Ca3In4Sn (Cmcm) / r²SCAN / E_hull: 48 meV atom⁻¹ / cohesive energy: 2.97 eV per atom / electronic DOS g(EF): 0.36 per eV per atom / γ_bare: 6.80 mJ/(mol K²) / ρ_calc: 5.13 g/cm^3 / SOC-corrected formation energy: -0.589 eV per atom
Ba3NaO6Sb (R-3c) / r²SCAN / CV,m at 50 K: 55 J/(mol K) / CV,m at 100 K: 122 J/(mol K) / CV,m at 200 K: 199 J/(mol K) / CV,m at 298 K: 232 J/(mol K) / CV,m at 600 K: 262 J/(mol K) / CV,m at 1000 K: 270 J/(mol K)
BaF5Mn (P212121) / r2SCAN+U / CV,m at 50 K: 37.8 J/(mol K) / CV,m at 100 K: 82.6 J/(mol K) / CV,m at 200 K: 130.2 J/(mol K) / CV,m at 298 K: 149.8 J/(mol K) / CV,m at 600 K: 167.3 J/(mol K) / CV,m at 1000 K: 172.2 J/(mol K)
GaN (P42/mnm) / GGA-PBEsol / lowest q = 0 optical phonon frequency ν_opt (minus sign if imaginary): 76.58 1/cm / isotropically averaged linear thermal expansion coefficient (TEC) at 300 K: 3.742 10⁻⁶/K / Gruneisen gamma at 300 K: 0.782 / CP(T = 300 K): 35.90 J/(mol K) / S(298.15 K): 33.70 J/(mol K) [observed: GaN (P63mc): heat capacity 35.4 J/(mol K) (single crystal, 298 K, DSC), standard entropy 36.4 J/(mol K) (at 298 K, by low-temperature heat-capacity calorimetry); GaN (hexagonal, P63mc): linear thermal expansion coefficient 5.59 10⁻⁶/K (used for in-plane mismatch)]
SSeTeZr (P21/m) / r2SCAN+rVV10 / E_hull: 53 meV atom⁻¹ / cohesive energy: 4.77 eV per atom / electronic DOS g(EF): 0.06 per eV per atom / γ_bare: 0.52 mJ/(mol K²) / ρ_calc: 5.58 g/cm^3 / SOC-corrected formation energy: -1.207 eV per atom
MnNi6Zn5 (Cmmm) / r²SCAN / E_hull: 14 meV atom⁻¹ / cohesive energy: 3.46 eV per atom / electronic DOS g(EF): 0.28 per eV per atom / γ_bare: 8.0 mJ/(mol K²) / ρ_calc: 8.71 g/cm^3
Ni2Si2Y (I4/mmm) / r²SCAN / E_hull: 0.0 meV atom⁻¹ / cohesive energy: 5.43 eV per atom / electronic DOS g(EF): 0.58 per eV per atom / γ_bare: 6.85 mJ/(mol K²) / ρ_calc: 5.89 g/cm^3
Hf2Ir9Sc (P4/mmm) / r²SCAN / E_hull: 9 meV atom⁻¹ / cohesive energy: 7.52 eV per atom / electronic DOS g(EF): 0.91 per eV per atom / γ_bare: 25.6 mJ/(mol K²) / ρ_calc: 19.37 g/cm^3 / SOC-corrected formation energy: -0.773 eV per atom
Br4I2K2Mn (C2/m) / r2SCAN+U+rVV10 / E_hull: 143 meV atom⁻¹ / electronic DOS g(EF): 0.08 per eV per atom / γ_bare: 1.71 mJ/(mol K²) / ρ_calc: 4.05 g/cm^3 / SOC-corrected formation energy: -1.172 eV per atom
S3Se5Ti3V (P3m1), in the Mo3VS3Se5 lattice / PBEsol+DMFT / Sommerfeld constant: 15.54 mJ/(mol K²)
La5PtGe2 (Pbam) / r²SCAN / E_hull: 12 meV atom⁻¹ / cohesive energy: 5.04 eV per atom / electronic DOS g(EF): 0.62 per eV per atom / γ_bare: 11.68 mJ/(mol K²) / ρ_calc: 7.22 g/cm^3 / SOC-corrected formation energy: -0.904 eV per atom
CuNi3O6 (Cmmm) / r2SCAN+U / E_hull: 144 meV atom⁻¹ / electronic DOS g(EF): 0.12 per eV per atom / γ_bare: 2.9 mJ/(mol K²) / ρ_calc: 6.06 g/cm^3
F2I2Ru (Cmmm) / PBEsol+DMFT (remark: not the ground state) / Sommerfeld constant: 17.790 mJ/(mol K²)
Er3Ni13B2 (P6/mmm) / r²SCAN / E_hull: 3 meV atom⁻¹ / electronic DOS g(EF): 0.50 per eV per atom / γ_bare: 21.2 mJ/(mol K²) / ρ_calc: 9.64 g/cm^3 / total magnetic moment without the 4f contribution: 0.00 μB per formula unit
NiV2 (Fmmm) / r²SCAN / E_hull: 46 meV atom⁻¹ / cohesive energy: 4.80 eV per atom / electronic DOS g(EF): 0.93 per eV per atom / γ_bare: 6.54 mJ/(mol K²) / ρ_calc: 7.33 g/cm^3
FeSe3TlU (Cmcm) / r2SCAN+rVV10 / cohesive energy: 4.50 eV per atom / electronic DOS g(EF): 0.47 per eV per atom / γ_bare: 6.66 mJ/(mol K²) / ρ_calc: 7.77 g/cm^3 / SOC-corrected formation energy: -0.909 eV per atom
Fe2La3Si4 (C2/m) / r²SCAN / E_hull: 78 meV atom⁻¹ / cohesive energy: 4.99 eV per atom / electronic DOS g(EF): 0.42 per eV per atom / γ_bare: 9.00 mJ/(mol K²) / ρ_calc: 5.59 g/cm^3
CuMg5O6 (C2/m) / r²SCAN / CV,m at 50 K: 10 J/(mol K) / CV,m at 100 K: 61 J/(mol K) / CV,m at 200 K: 169 J/(mol K) / CV,m at 298 K: 226 J/(mol K) / CV,m at 600 K: 278 J/(mol K) / CV,m at 1000 K: 292 J/(mol K)
β-AuTi3 (Pm-3n) / PBEsol+DMFT / Sommerfeld constant: 10.640 mJ/(mol K²)
MoTaW4 (Cmmm) / PBEsol+DMFT / Sommerfeld constant: 5.898 mJ/(mol K²)
Ca2CdP2 (Cmc21) / r²SCAN / CV,m at 50 K: 31.5 J/(mol K) / CV,m at 100 K: 73.5 J/(mol K) / CV,m at 200 K: 107.0 J/(mol K) / CV,m at 298 K: 116.0 J/(mol K) / CV,m at 600 K: 122.5 J/(mol K) / CV,m at 1000 K: 124.0 J/(mol K)
GeNiRhTi (I-4m2) / r²SCAN / E_hull: 82 meV atom⁻¹ / cohesive energy: 5.30 eV per atom / electronic DOS g(EF): 0.15 per eV per atom / γ_bare: 1.40 mJ/(mol K²) / ρ_calc: 8.74 g/cm^3
CaCo2P2 (I4/mmm) / r²SCAN / phonon entropy Sph(50 K): 4.5 J/(mol K) / phonon entropy Sph(100 K): 25.5 J/(mol K) / phonon entropy Sph(200 K): 76.5 J/(mol K) / phonon entropy Sph(298 K): 117.5 J/(mol K) / phonon entropy Sph(600 K): 198.5 J/(mol K) / phonon entropy Sph(1000 K): 261.0 J/(mol K)
C6H12N2S2 (P21/c) / r2SCAN+rVV10 / phonon entropy Sph(50 K): 24 J/(mol K) / phonon entropy Sph(100 K): 66 J/(mol K) / phonon entropy Sph(200 K): 136 J/(mol K) / phonon entropy Sph(298 K): 196 J/(mol K) / phonon entropy Sph(600 K): 367 J/(mol K) / phonon entropy Sph(1000 K): 554 J/(mol K)